Computed values

La3S4 (space group I-43d, #220) | MS2 | bulk modulus B 82 GPa [observed: bulk modulus = 71.3 GPa (experimental value quoted in Table 1)]
NpPd2Si2 (space group I4/mmm, #139), biaxially strained by +3.6% in the (110) plane | PBEsol+SOC (remark: not the ground state) | DOS near EF (about ±0.2 eV) 1.436 states/eV per atom | max. atomic spin moment ms 3.153 μB | maximum on-site orbital magnetic moment (absolute value) 3.117 μB